formula	space group	case	functional	remark	result	expt.
NaAg2ScCl6	R-3	+2% uniaxial strain along [1-100]	HSE06	doubtful: the cell may not be fully relaxed	calculated smallest direct gap 4.755 eV; energy relative to the unstrained cell 0.691 meV/atom	-
InAl3PSb3	R3m	-1% uniaxial strain along [11-20]	HSE06	-	calculated smallest direct gap 0.973 eV; energy relative to the unstrained cell 0.794 meV/atom; uniaxial stress, positive in tension -0.900 GPa	-
ordered W₀.₅Mo₀.₅S₁.₅Te₀.₅	Pm	-	TASK	-	calculated smallest direct gap 1.605 eV	-
HfTi3O8	Cm	+2% biaxial strain in the (100) plane, other dimensions held	PBE0	-	calculated smallest direct gap 4.756 eV	-
CsHSe(11-20) surface	R3m	16.8 Å thick film	r2SCAN	-	calculated smallest direct gap 3.127 eV	-
MgHgCdS₃	P3m1	-	GW (G0W0@PBE)	-	calculated smallest direct gap 1.334 eV	-
orthorhombic FeSi₂	-	-3% (010) biaxial strain, out-of-plane dimension fixed	HSE06	-	calculated smallest direct gap 1.931 eV; hole mass (harmonic mean over directions) 0.289 m_e; energy relative to the unstrained cell 35.41 meV/atom; mean in-plane stress, positive in tension -16.88 GPa	FeSi2 (β, Cmce): smallest direct gap 0.87 eV (single crystal, 300 K, p-type, from fit to temperature dependence, optical absorption); unstrained FeSi2 (Cmce): hole mass 0.9 m_e (multi-band fit to Udono's measured conductivity)
ordered Ba₀.₂₅Ca₀.₇₅O	Cmmm	under 1.5 GPa	r2SCAN-L	-	calculated smallest direct gap 2.989 eV	-
Rh₂O₃(II)	-	-	HSE06	-	calculated smallest direct gap 2.542 eV	Rh2O3 (III, Pbca): band gap 1.2 eV
GaSe	P6₃/mmc	at the lattice parameters of GaS	LDA	-	calculated smallest direct gap 1.470 eV	unstrained GaSe (P63/mmc): smallest direct gap 1.97 eV (powder, diffuse reflectance)
Cd₃S₂Te	Cm	(001)-plane biaxial strain: +1.5%	GW (G0W0@PBEsol)	-	calculated smallest direct gap 1.056 eV	-
Na2ZnSnSe4	I-42m	at 2 GPa	HSE06	-	calculated smallest direct gap 2.783 eV; hole mass (harmonic mean over directions) 0.581 m_e	-
C4H8N10O8	P-1	+1.5% biaxial strain in the (001) plane	HSE06+D3(BJ)	-	calculated smallest direct gap 3.805 eV	-
Cs2NH5	Cm	(010) surface, 6.6 Å film	r2SCAN	-	calculated smallest direct gap 3.045 eV	-
C₁₃H₁₁Br₂N₂Sb	Cm	(001)-plane biaxial strain: +1.6%	evGW@r2SCAN	-	calculated smallest direct gap 4.969 eV	-
Ca₂Ta₂O₇	Fd-3m	+0.8% uniaxial deformation along [111]	HSE06	-	calculated smallest direct gap 3.759 eV; hole mass (harmonic mean over directions) 1.665 m_e; energy relative to the unstrained cell 0.659 meV/atom; uniaxial stress, positive in tension 2.305 GPa	-